Computed values

| Formula | Symmetry | Method | Result | experiment |
|---|---|---|---|---|
| Sc4Co2Au | R-3m | DFT (r2SCAN) | volume dependence of the magnetic moment, ∂ln m/∂ln V 3.38; bulk modulus B 82.6 GPa | - |
| TlOsF6 | R-3m | DFT (r2SCAN) | energy above the convex hull 30 meV/atom; cohesive energy E_c 4.01 eV per atom; ρ_calc 6.25 g/cm3; formation energy per atom including spin-orbit coupling -2.051 eV per atom | - |
| Mg3Ni2Ge3 | Cmcm | DFT (r2SCAN) | E_form -0.31 eV per atom | - |
| Na2PtI6 | R-3 | r²SCAN+rVV10 | n(Pt 5d) per atom summed over filled states 8.7; normalized first moment of the occupied Pt 5d projected density of states about the VBM -3.49 eV; n(I 5p) per atom summed over filled states 5.3; normalized first moment of the occupied I 5p projected density of states about the VBM -1.63 eV | - |
| rutile tin dioxide | - | hybrid DFT (HSE06) | bulk elastic modulus 210 GPa | bulk modulus 212.3 GPa (adiabatic) |
| CuAu5In2 | Pmm2 | DFT (r2SCAN) | ρ_calc 14.90 g/cm3; mean nearest-neighbour (NN) spacing 2.844 Å; a 4.626 Å; b-axis lattice constant 6.003 Å; cell parameter along the c axis 5.127 Å; ⟨d_NN⟩ (Cu site, 12-fold coordination) 2.905 Å | - |
| Lu2Sn2O7 (lutetium stannate) | Imma | G0W0 with spin-orbit coupling | calculated energy band gap 4.42 eV | - |
| Bi3InSe6 | P2_1/m | r²SCAN+rVV10 | calculated minimum direct energy gap 0.98 eV; calculated band gap with SOC 0.54 eV | Bi1.5In0.5Se3 (alloy, R-3m): band gap 0.6 eV (film, optical) |
| In3CdBi | P2_1/m | BEEF-vdW | atomic volume 29.4 Å³ per atom | - |
| Hf7B6C3 | Cmmm | DFT (r2SCAN) | Fermi-level DOS projected onto Hf 5d orbitals (per eV per Hf atom) 0.32; Fermi-level DOS projected onto B 2p orbitals (per eV per B atom) 0.061; Fermi-level DOS projected onto C 2p orbitals (per eV per C atom) 0.11 | - |
| Li16V3S11 | R-3m | r²SCAN+rVV10 | largest local moment 2.37 μ_B; saturation magnetisation μ_0M_s 0.00 T; energy by which FM order is favored over the best competing order -215 meV per magnetic atom | - |
| Y2PdPt3Ga2 | P3m1 | DFT (r2SCAN) | N(E_F) with SOC 0.50 per eV per atom | - |